* Fe2P in P-62m: LAK spin moment of Fe 3.14 μB; vs experimental value: ordered moment = 1.7 μB (single crystal, for Fe, 77 K, polarized neutron diffraction at liquid-nitrogen temperature)